Mg₂Pt₄Si in I4/mmm; r²SCAN; ρ_calc 13.08 g/cm3; energy relative to competing phases 43 meV/atom; atomization energy per atom 5.21 eV atom⁻¹; total DOS at the Fermi energy 0.26 per eV per atom
KGeI₃ in Pnma; r²SCAN+rVV10; magnetization M 0.0 Bohr magnetons per atom
N₃S₄Cl in Cmcm; r²SCAN+D4; volume 22 A^3/atom
NaCrCl3 in Pnma; r²SCAN+rVV10; maximum atomic magnetic moment μ_max 3.44 μ_B; μ_0M_s 0.44 T; ferromagnetic stabilization energy relative to the lowest competing magnetic order 6 meV per magnetic atom
RuRh in R3̄m; GGA-PBEsol; volume 13 A^3/atom
zinc-blende BeSe in F4̄3m; GGA-PBE; calculated band gap 2.6 eV [experiment: band gap 4.3 eV (adamantine, 300 K)]
MgGeN₂ in R3̄m; GGA-PBEsol; min. optical phonon freq. at Γ (imag. as negative) 213.6 cm^-1; orientationally averaged electronic relative permittivity ε_r,∞ 6.297; n_avg (long-wavelength limit, mean over directions) 2.509; double refraction (n_e − n_o) -0.198
delta-TiH₂ in Fm3̄m, ε_biax = -1% in the (001) plane; r²SCAN; mean density of states in a window of roughly ±0.2 eV centred on E_F 0.483 states/eV per atom; mean magnitude of the group velocity on the Fermi surface 1.998 10⁵ m/s; orientationally averaged unscreened plasma frequency 2.989 eV; intraband plasma frequency ω_p (E ∥ ab) 2.974 eV; ω_p ∥ c 3.018 eV; directionally averaged resistivity–mean free path product 13.11 10⁻¹⁶ Ω m²
B2 YZn; GGA-PBE; Hill-averaged shear modulus G_H 33.72 GPa; VRH Young's modulus 85.62 GPa; elastic modulus C11 91.92 GPa; elastic modulus C12 46.93 GPa; elastic modulus C44 44.23 GPa; polycrystalline Poisson's ratio ν (Hill average) 0.270 [experiment: C11 94 GPa, C12 46.5 GPa (single crystal, single-crystal measurement), C44 47.3 GPa (single crystal, single-crystal measurement)]
Ca3Pd in Cmcm, wavelength: 633, thickness: 10; GGA-PBEsol; chroma C* 17; total solar absorptance of a smooth, flat surface 34 %; luminous transmittance in daylight (10 nm film) 52 %; hyperbolic window width ΔE 0.00 eV; reflectance difference between polarizations at 633 nm 7 points
scheelite-type TlReO₄; HSE; calculated minimum direct energy gap 3.82 eV; calculated SOC-corrected band gap 3.68 eV
NbFeAs in P-62m; GGA-PBE; maximum atomic magnetic moment μ_max 1.41 μ_B; μ_0M_s 0.00 T; spin polarization ratio at the Fermi energy (absolute value) 0.0 %; ferromagnetic stabilization energy relative to the lowest competing magnetic order -35 meV per magnetic atom